Calculated properties

* rhombohedral Li4O3 [R-3m]: GW (G0W0@HSE06) calculated band gap 7.68 eV
* monoclinic YH2Se2Br [P21/m]: HSE06 calculated band gap 2.51 eV
* rhombohedral NaBiF6 (sodium bismuth fluoride) [R-3]: DD-r2SCANH with spin-orbit coupling calculated band gap 8.97 eV
* zinc-blende ZnSe [F-43m], -1% isotropic strain within the (111) plane: GW (G0W0@PBE) calculated band gap 2.41 eV; vs lab value: unstrained ZnSe (zincblende, F-43m): band gap 2.7 eV (298 K)
* vacancy-ordered double perovskite Rb2TeCl6 [Fm-3m]: HSE06 calculated band gap 3.17 eV; vs lab value: optical gap 2.38 eV (300 K, diffuse reflectance)
* orthorhombic Rb2PdSe2 (rubidium palladium selenide) [Immm]: HSE06 calculated band gap 1.83 eV
* monoclinic KLiZnCl4 (potassium lithium zinc chloride) [P2]: r2SCANh calculated band gap 5.91 eV
* orthorhombic KIn2F7 (potassium indium fluoride) [Cmmm]: HSE06 calculated band gap 6.19 eV
* cubic Y-Cd-Tl compound YCdTl2 [Fm-3m]: r²SCAN calculated band gap 0.00 eV
* K4Al3Si3O12Cl [P-43n]: an optimally tuned hybrid calculated band gap 9.31 eV
* rock-salt NaF [Fm-3m], +1% biaxial strain in the (001) plane, other dimensions held: GW (G0W0@PBE) calculated band gap 10.44 eV; vs lab value: unstrained NaF (Fm-3m): band gap 12.0 eV (298 K, approximate value)
* niningerite (MgS): HSE06@PBE calculated band gap 3.90 eV